compound  functional  energy of formation [eV per atom]  experiment
Heusler Ni2MnSn  DFT (r2SCAN)  -0.2  formation enthalpy -0.3078 eV/atom (298 K, direct reaction calorimetry)